Formula & Symmetry & Functional & Remark & Result & experiment \\
\hline
ErVO4 & I41/a & r2SCAN meta-GGA & 4f levels left out & dE_g/dP 4.4 meV/GPa; calculated band gap volume deformation potential -0.72 eV; calculated dE_g^dir/d ln V -0.72 eV; bulk modulus under hydrostatic loading 165 GPa & bulk modulus 146 GPa (single crystal, single-crystal XRD in helium) \\
MgMnTe2 & R3m & r2SCAN+rVV10 & - & dE_g/dP -51.8 meV/GPa; calculated band gap volume deformation potential 2.10 eV; calculated dE_g^dir/d ln V 1.72 eV; relative change in magnetic moment per unit volumetric strain, (dM/M)/(dV/V) 0.14; bulk modulus under hydrostatic loading 40.6 GPa & - \\
ZnSnAsP & R3m, rhombohedral & r2SCAN meta-GGA & - & dE_g/dP 49.1 meV/GPa; calculated band gap volume deformation potential -3.03 eV; calculated dE_g^dir/d ln V -3.03 eV; bulk modulus under hydrostatic loading 61.8 GPa & - \\
CaLa2RhO6 & P21/c & r2SCAN meta-GGA & - & dE_g/dP -6.9 meV/GPa; calculated band gap volume deformation potential 1.03 eV; calculated dE_g^dir/d ln V 1.06 eV; relative change in magnetic moment per unit volumetric strain, (dM/M)/(dV/V) 0.14; bulk modulus under hydrostatic loading 149 GPa & - \\
Ag$_2$NiCr$_2$S$_6$ & C2/m, monoclinic & r2SCAN meta-GGA & - & dE_g/dP 33.9 meV/GPa; calculated band gap volume deformation potential -1.17 eV; calculated dE_g^dir/d ln V -0.25 eV; relative change in magnetic moment per unit volumetric strain, (dM/M)/(dV/V) 0.12; bulk modulus under hydrostatic loading 34.4 GPa & - \\
SrPtSeO$_6$ & P312, trigonal & r2SCAN meta-GGA & - & dE_g/dP 28.6 meV/GPa; calculated band gap volume deformation potential -3.07 eV; calculated dE_g^dir/d ln V -3.30 eV; bulk modulus under hydrostatic loading 107 GPa & - \\
strontium germanate & Pm-3m, cubic & r2SCAN meta-GGA & - & dE_g/dP 68.9 meV/GPa; calculated band gap volume deformation potential -13.3 eV; calculated dE_g^dir/d ln V -13.4 eV; bulk modulus under hydrostatic loading 193 GPa & bulk modulus 194 GPa (powder X-ray diffraction in a diamond anvil cell) \\
BaV$_2$SiO$_8$ & C2/m, monoclinic & r2SCAN meta-GGA & - & dE_g/dP 37.3 meV/GPa; calculated band gap volume deformation potential -2.10 eV; calculated dE_g^dir/d ln V -2.17 eV; bulk modulus under hydrostatic loading 56.4 GPa & - \\
Y$_3$Si$_5$ON$_9$ & Pbcm, orthorhombic & r2SCAN meta-GGA & - & dE_g/dP 3.3 meV/GPa; calculated band gap volume deformation potential -0.61 eV; calculated dE_g^dir/d ln V -1.77 eV; bulk modulus under hydrostatic loading 184 GPa & - \\
β-bismuth monoiodide & C2/m, monoclinic & r2SCAN+rVV10 & - & dE_g/dP -45.0 meV/GPa; calculated band gap volume deformation potential 0.71 eV; calculated dE_g^dir/d ln V 0.55 eV; bulk modulus under hydrostatic loading 15.8 GPa & - \\
potassium tetrafluoromanganate(II) & I4/mmm, tetragonal & r2SCAN+U & - & dE_g/dP 27.6 meV/GPa; calculated band gap volume deformation potential -1.34 eV; calculated dE_g^dir/d ln V -1.38 eV; relative change in magnetic moment per unit volumetric strain, (dM/M)/(dV/V) 0.05; bulk modulus under hydrostatic loading 48.6 GPa & - \\
LaFeO4 & I41/amd & r2SCAN+U & - & dE_g/dP -1.2 meV/GPa; calculated band gap volume deformation potential 0.12 eV; calculated dE_g^dir/d ln V -0.25 eV; relative change in magnetic moment per unit volumetric strain, (dM/M)/(dV/V) 0.22; bulk modulus under hydrostatic loading 97.9 GPa & - \\
Zn3TeS2 & Cc & r2SCAN meta-GGA & - & dE_g/dP 65.4 meV/GPa; calculated band gap volume deformation potential -4.33 eV; calculated dE_g^dir/d ln V -4.33 eV; bulk modulus under hydrostatic loading 66.2 GPa & - \\
melilite-type Na$_2$ZnV$_2$O$_7$ & - & r2SCAN meta-GGA & - & dE_g/dP -7.3 meV/GPa; calculated band gap volume deformation potential 0.31 eV; calculated dE_g^dir/d ln V 0.40 eV; bulk modulus under hydrostatic loading 42.7 GPa & - \\
ZnRe2O8 & P-3m1 & r2SCAN+rVV10 & - & dE_g/dP -77.8 meV/GPa; calculated band gap volume deformation potential 1.51 eV; calculated dE_g^dir/d ln V 0.91 eV; bulk modulus under hydrostatic loading 19.4 GPa & - \\
Bi$_4$As$_2$Se$_3$ & P-3m1, trigonal & r2SCAN+rVV10 & - & dE_g/dP -142 meV/GPa; calculated band gap volume deformation potential 5.66 eV; calculated dE_g^dir/d ln V 5.66 eV; bulk modulus under hydrostatic loading 39.8 GPa & - \\